| Formula | Space group | Case | expt. | Theory | Volume [Å³/atom] |
|---|---|---|---|---|---|
| AuAgK<sub>6</sub>O<sub>2</sub> | #187 | - | - | HSE | 34.2 |
| BiSc<sub>4</sub>Te<sub>2</sub>Se | #139 | - | - | MACE-MPA-0 (machine-learned potential) | 24.7 |
| Y3Ni2RhIn3 | P-62m | - | - | r²SCAN | 20.5 |
| Sr2LaRh | P4/nmm | - | - | r²SCAN | 39.8 |
| Al<sub>2</sub>ZnSeTe<sub>3</sub> | #1 | ε_[001] = -0.75%, uniaxial | - | vdW-DF-C09 | 28.7 |
| Nb8Zr | C2/m | - | - | GFN1-xTB (tight binding) | 19.8 |
| Pb<sub>2</sub>ZnMgBr<sub>8</sub> | #12 | ε_[010] = -3%, uniaxial | - | PET-MAD-S 1.6+D3(BJ) (machine-learned potential) | 29.9 |
| Cu<sub>2</sub>FeHf | #1 | - | - | r²SCAN | 13.8 |
| AgV<sub>5</sub> | #65 | - | - | vdW-DF | 14.7 |
| Ag<sub>2</sub>InSb | #123 | - | - | GGA-PBEsol | 22.9 |
| zinc-blende CdS | #216 | ε_[110] = +1%, uniaxial | unstrained CdS (F-43m): volume 24.81 Å³/atom (diffraction) | optB88-vdW | 26.5 |
| Sn<sub>4</sub>C<sub>2</sub>TeSe | #187 | P = 9 GPa | - | r²SCAN+SOC | 18.6 |
| Al<sub>2</sub>In<sub>3</sub>Sb<sub>3</sub>As<sub>2</sub> | #8 | P = 1 GPa | - | HSE | 29.2 |
| Ga<sub>2</sub>In<sub>3</sub>P<sub>2</sub>Sb<sub>3</sub> | #5 | (010) in-plane biaxial strain of -0.8% | - | HISS | 27.7 |
| Zn<sub>4</sub>Se<sub>3</sub>S | #160 | - | - | HSE | 22.3 |
| KHgSe | C2/m | - | - | GGA-PBEsol | 30.2 |
| Cu<sub>2</sub>Na<sub>3</sub>KP<sub>2</sub> | #6 | - | - | r²SCAN | 21.2 |
| PtRu<sub>2</sub>Nb | #12 | - | - | r²SCAN+SOC | 14.8 |
| NiW<sub>2</sub>P<sub>3</sub> | #12 | - | - | r²SCAN | 14.0 |
| Ag<sub>3</sub>PtLa<sub>2</sub> | #25 | - | - | HISS | 24.8 |
| Ag<sub>5</sub>Pd | #65 | - | - | r²SCAN | 16.8 |
| Zn<sub>3</sub>Hg<sub>2</sub>MgS<sub>6</sub> | #156 | P = 0.5 GPa | - | GGA-PBEsol | 21.5 |
| WNbSi4 | P4/nmm | - | - | GGA-PBEsol | 13.9 |
| Ru<sub>0.25</sub>Fe<sub>0.75</sub>Al<sub>6</sub> | #63 | random solid solution | - | r²SCAN | 14.9 |